formula & symmetry & system & functional & remark & result & experiment \\
\hline
IrPS & P213 & P vacancy & r²SCAN with HSE06 band edges & - & zero-phonon line for electron capture in charge state +1 1.54 eV; dFC (electron capture, initial charge state +1) 0.10 eV; free-to-bound emission peak (radiative electron capture, initial q = +1) 1.45 eV; emission FWHM at 300 K for electron capture in charge state +1 0.17 eV & - \\
AlRuO₄ & Cmmm, #65 & - & r²SCAN & - & largest atomic magnetic moment 1.31 μ_B; Js 0.00 T; modulus of the electron spin polarization P(EF) 0.00 %; energy by which FM order is favored over the best competing order -32.4 meV per magnetic atom & - \\
NiCu4Ga & C2/m & - & r²SCAN & metallic, and in good metals electrons carry most of the heat & ratio of bulk modulus to shear modulus 3.13; P-wave velocity VP 5.09 km/s; transverse wave speed cT 2.41 km/s; average sound speed v_avg 2.71 km/s; characteristic Debye temperature Θ 356 K; κ_min 1.1 W/m-K & - \\
PbTe2 & Pa-3 & neutral Pb vacancy, Pb-rich & r²SCAN+rVV10 & - & unrelaxed formation energy E_f 0.93 eV; net magnetic moment change Δμ 0.0 μ_B & - \\
K₃Sr₂NpO₆ & C2/m, #12 & - & r²SCAN & - & m*_DOS (electrons) 8.3 m0; conduction band effective density of states Nc at 300 K 6e+20 cm^-3; separation between the lowest conduction band and the next one of the same spin 0.00 eV; spin splitting between the conduction band edges 0.48 eV; hole eff. mass 28 m0; density-of-states mass md* for holes 11 m0 & - \\
Ni₈As₂P & C2/m, #12 & - & GGA-PBEsol & - & lowest zone-centre optic mode frequency (negative when imaginary) 12.50 1/cm & - \\
α-V₂C(110) on pyrochlore Bi₂Ir₂O₇(110) & - & - & r²SCAN+rVV10 & - & work of separation (WoS) 5.91 J/m2; shortest distance across the interface 1.70 Å & - \\
KEuGeS4 & P21 & - & r²SCAN+D3 & - & formation energy -1.32 eV atom⁻¹ & - \\
Dy₂BiO₂ & I4/mmm, #139 & - & r²SCAN & - & EFG Vzz (Bi) -81.8 ×10²¹ V/m²; Bi quadrupolar asymmetry parameter ηQ 0.00; absolute value of eQV_zz/h at the bismuth nucleus 834 MHz; highest NQR transition frequency for Bi 139 MHz; EFG Vzz (O) 1.02 ×10²¹ V/m²; O quadrupolar asymmetry parameter ηQ 0.00 & - \\
Heusler HfNi₂Ga & - & - & PET-OMAD-S (machine-learned potential) & without LO-TO splitting & maximum zone-center phonon frequency (no LO-TO splitting) 193 1/cm & - \\
AgNbO3 & Pbcm & on the r2SCAN structure & HSE06 with spin-orbit coupling & - & calculated minimum vertical gap between the valence and conduction bands 3.14 eV & optical gap 2.8 eV (roughly, at an unstated temperature, by optical absorption, on a polycrystal) \\
ordered MgTe₀.₇₅S₀.₂₅ & Amm2, #38 & - & HSE & - & lattice parameter a 4.469 Å; unit-cell parameter b 10.89 Å; lattice parameter c 10.46 Å; mass per unit volume 3.340 g/cm³; average nearest-neighbour interatomic distance 2.627 Å & - \\